Computed values

DFT-HSE06 gives delafossite GaCuO2 in R-3m ((10-10) plane strained biaxially by +0.5%) a theoretical smallest direct gap of 3.726 eV, an energy relative to the unstrained cell of 0.688 meV/atom and a mean in-plane stress, positive in tension of 1.992 GPa. Experiment gives unstrained GaCuO2 (Pna21) a band gap of 1.47 eV (powder, diffuse reflectance absorption edge).

DFT-HSE06 predicts that NaLi2BiI6 in R3 has a theoretical smallest direct gap of 3.509 eV.

GLLB-SC predicts that SbO2 in C2/c (on the lattice of BiO2) has a theoretical smallest direct gap of 3.032 eV. Experiment gives unstrained SbO2 (Pna21) a band gap of 3.26 eV (powder, UV-vis absorption at room temperature).

DFT-r2SCAN gives rhombohedral sodium bismuth sulfide (NaBiS2) in R-3m (with the lattice vectors of NaBiSe2) a theoretical smallest direct gap of 1.927 eV. In experiments on NaBiS2 (alloy, Fm-3m), the band gap is 1.4 eV (nanostructure, optical absorption).